{"compound": "ClSb2Te", "space_group": "No. 166", "method": "r2SCAN + SOC", "r2SCAN E_g w/ SOC [eV]": 0.00}
{"compound": "Ni2Rh3Cu", "space_group": "C2/c", "method": "DFT-r2SCAN", "magnetic polarization J [T]": 0.62, "P(E_F) [%]": -35}
{"compound": "alpha-platinum(IV) oxide", "space_group": "No. 186", "system": "point defect H_i, in equilibrium with the phases into which the crystal would decompose", "method": "r2SCAN+rVV10 with HSE06 band edges", "defect formation energy at mid-gap [eV]": 1.02}
{"compound": "Li4NaO5Ta", "space_group": "No. 12", "method": "r2SCAN shifted to the HSE06 gap", "refractive index n (λ → ∞)": 1.81, "electronic contribution to the dielectric constant": 3.28, "n(589 nm)": 1.84, "long-wavelength refractive-index anisotropy": 0.034, "birefringence Δn at 589 nm": 0.036, "V-number": 34}
{"compound": "AgLaMgNa", "space_group": "No. 216", "system": "on the lattice of CaMgLaAg", "method": "DFT-HSE06", "calculated bandgap [eV]": 0.00}
{"compound": "ordered Mg0.25Hg0.25Cd0.5Se", "space_group": "No. 121", "system": "(110) surface plane, outermost layer MgHgSe2, subsurface Cd2Se2, from the bulk band edges", "method": "DFT-HSE06", "surface ionisation energy [eV]": 6.33}
{"compound": "Mn2O4SeSr2", "space_group": "No. 62", "method": "DFT-r2SCAN", "density of states effective mass for electrons [m_0]": 3.1, "effective density of states at the conduction band edge at 300 K [cm^-3]": 1.4e+20, "gap to the next-higher conduction band in the same spin channel [eV]": 0.11, "hole effective mass m_p* [m_0]": 0.87, "DOS effective mass m*_DOS (holes) [m_0]": 2.2, "effective DOS N_v (T = 300 K) [cm^-3]": 8.1e+19}
{"compound": "Ti2Se(100)/Cu(110), fit 3", "method": "r2SCAN+rVV10", "ideal work of separation (W_sep) [J m-2]": 2.82, "minimum distance across the interface d_min [angstrom]": 2.24, "work function of the film minus that of the substrate [eV]": -0.829}
{"compound": "Ca2Ga3Ir4Mg", "space_group": "No. 115", "method": "DFT-r2SCAN", "reflectivity (450 nm) [%]": 56, "reflectivity (550 nm) [%]": 55, "reflectivity (633 nm) [%]": 56, "reflectivity (650 nm) [%]": 56}
{"compound": "AlIn2SbSe6", "space_group": "No. 15", "method": "r2SCAN + SOC", "spin splitting ΔE_VB [meV]": 0.00, "valence-band spin-splitting coefficient α [eV Å]": 0.00, "spin-orbit-induced spin splitting in the conduction band [meV]": 0.00, "conduction-band spin-splitting coefficient α [eV Å]": 0.00}
{"compound": "nickel chlorate (Ni(ClO3)2)", "space_group": "No. 14", "method": "r2SCAN+U", "calculated lowest direct bandgap [eV]": 4.11}
{"compound": "Ag3AuSr4", "space_group": "No. 25", "method": "DFT-r2SCAN", "absorptive part of the interband relative permittivity at 3 eV": 4.2, "absorptive part of the interband relative permittivity at 5 eV": 3.0}
{"compound": "CoNiPd2", "space_group": "I4/mmm", "method": "DFT-r2SCAN", "formation enthalpy [eV/atom]": 0.06}
{"compound": "As3Mg2Sr2", "space_group": "No. 12", "system": "conduction electrons", "method": "HSE06 + SOC", "S at carrier concentration 1e+18 cm⁻³ and T = 600 K [μV/K]": -573, "S at carrier concentration 1e+19 cm⁻³ and T = 600 K [μV/K]": -375, "S at carrier concentration 1e+20 cm⁻³ and T = 600 K [μV/K]": -180}
{"compound": "Ag2In2Te3S", "space_group": "C2", "method": "r2SCAN + SOC", "remark": "The undoped crystal's own electrons and holes change the coefficient by 10 μV/K or more up to 10¹⁸ per cm³ at 600 K and up to 10¹⁹ at 900 K, and the second set's often at heavier doping and lower temperature too. Those values, of which some even have their sign reversed, hang on the gap, and on giving electrons and holes the same relaxation time. r2SCAN usually makes a gap too narrow. HSE06 gives these bands a gap of 0.94 eV", "intrinsic S at 300 K [μV/K]": -616, "intrinsic S at 600 K [μV/K]": -333, "intrinsic S at 900 K [μV/K]": -229}
{"compound": "Mn2TeSe3", "space_group": "Pm", "method": "r2SCAN+rVV10", "log-log slope of magnetic moment versus volume": 0.36, "bulk modulus B [GPa]": 33.4}
{"compound": "Cs2ZnCl4", "space_group": "Pnma", "system": "(001) surface, ending in Cs over 2 Cl, from the bulk band edges", "method": "r2SCAN+rVV10", "surface ionisation energy [eV]": 6.53}
{"compound": "Co2Pt4Rh3", "space_group": "No. 12", "method": "DFT-r2SCAN", "3d orbital population per Co atom (occupied states)": 7.5, "mean energy of the filled cobalt 3d states measured from the Fermi level [eV]": -2.88, "4d orbital population per Rh atom (occupied states)": 8.2, "mean energy of the filled rhodium 4d states measured from the Fermi level [eV]": -2.85, "5d orbital population per Pt atom (occupied states)": 8.9, "mean energy of the filled platinum 5d states measured from the Fermi level [eV]": -3.71}
{"compound": "K2NaLaF6", "space_group": "P21/c", "method": "DFT-r2SCAN", "ΔE_hull [meV per atom]": 76, "E_coh per atom [eV/atom]": 4.71, "density ρ [g/cm³]": 3.34}
{"compound": "AlCuHg2Se4", "space_group": "No. 82", "system": "at 300 K", "method": "r2SCAN+rVV10", "upper cut-off frequency enclosing 50% of the integrated spectral thermal conductivity κ(ω) for 100 nm grains [cm-1]": 32, "upper cut-off frequency enclosing 90% of the integrated spectral thermal conductivity κ(ω) for 100 nm grains [cm-1]": 93}
{"compound": "CsMnPuS3", "space_group": "Cmcm", "method": "r2SCAN+rVV10 shifted to the HSE06 gap", "refractive index n (λ → ∞)": 2.21, "electronic contribution to the dielectric constant": 4.87, "n(589 nm)": 2.38, "long-wavelength refractive-index anisotropy": 0.274, "birefringence Δn at 589 nm": 0.442, "photon energy at which the direct absorption coefficient reaches 1 μm⁻¹ [eV]": 2.35}
{"compound": "NaInGa2S4", "space_group": "I4/m", "method": "r2SCAN+rVV10", "formation enthalpy [eV/atom]": -0.85}
{"compound": "Eu2H4Pd", "space_group": "No. 62", "method": "DFT-r2SCAN", "mean atomic volume [Å^3/atom]": 13.6, "measured": "volume 13.93 Å³/atom (diffraction)"}
{"compound": "Sb3Sr4", "space_group": "No. 220", "method": "r2SCAN+rVV10", "remark": "metallic, and in good metals electrons carry most of the heat", "ratio of bulk to shear moduli (K/G)": 1.92, "longitudinal sound velocity [km s⁻¹]": 3.57, "transverse wave speed c_T [km s⁻¹]": 1.98, "Debye velocity [km s⁻¹]": 2.20, "θ_D [K]": 200, "minimum lattice thermal conductivity [W/m-K]": 0.39}